Computed values

Task: estimate the DFT-r2SCAN result for Sc4RuAl3 (#123).
Answer: cell volume per atom 18.5 Å³ per atom

Q: What does DFT-PBEsol give for Sc3Co2PdAg3Zn3 (#44)?
A: The cell volume per atom is 15.3 Å³ per atom.

Task: estimate the DFT-HSE06 result for Si5Se7 (#12) (remark: doubtful: it relaxed to a cell whose proportions differ from the given one's by over 8%).
Answer: cell volume per atom 23.7 Å³ per atom

Q: What does DFT-r2SCAN give for V3Mn8Ga (P3m1)?
A: The cell volume per atom is 13.3 Å³ per atom.

Task: estimate the DFT-PBEsol result for ordered AlSb0.5P0.5 (#122).
Answer: cell volume per atom 25.7 Å³ per atom

Q: What does DFT-PBEsol give for RaAlInTe4 (#23) (-2.4% uniaxial strain along [100])?
A: The cell volume per atom is 36.2 Å³ per atom.

Task: estimate the MACE-MPA-0 (machine-learned potential) result for FePd6Ni (#123).
Answer: cell volume per atom 14.6 Å³ per atom

Task: estimate the r²SCAN+rVV10 result for Hg7Cd4PdTe8S4 (#1).
Answer: cell volume per atom 30.6 Å³ per atom

Task: estimate the DFT-r2SCAN result for ScPtCo2 (P4/mmm) (at 10 GPa).
Answer: cell volume per atom 13.4 Å³ per atom

Q: What does DFT-HSE06 give for MgZn5Se2Te4 (#156) (+1.5% uniaxial strain along [1-100])?
A: The cell volume per atom is 27.9 Å³ per atom.

Task: estimate the DFT (LDA) result for MgPt2In (#139) (+1.5% biaxial strain in the (001) plane).
Answer: cell volume per atom 16.1 Å³ per atom

Q: What does DFT-r2SCAN give for Ag2Al2TeSe3 (#5)?
A: The cell volume per atom is 26.0 Å³ per atom.

Task: estimate the r²SCAN+rVV10 result for MnN2Se2 (#12).
Answer: cell volume per atom 21.1 Å³ per atom

Task: estimate the HSEsol result for chalcopyrite CdSiAs2.
Answer: cell volume per atom 23.3 Å³ per atom

Q: What does r²SCAN+rVV10 give for montroydite (HgO) (Pnma)?
A: The cell volume per atom is 16.1 Å³ per atom.
Experiment gives it a volume of 16.07 Å³/atom (diffraction).

Task: estimate the OFR2 result for Ag3PSe4 (#215).
Answer: cell volume per atom 24.6 Å³ per atom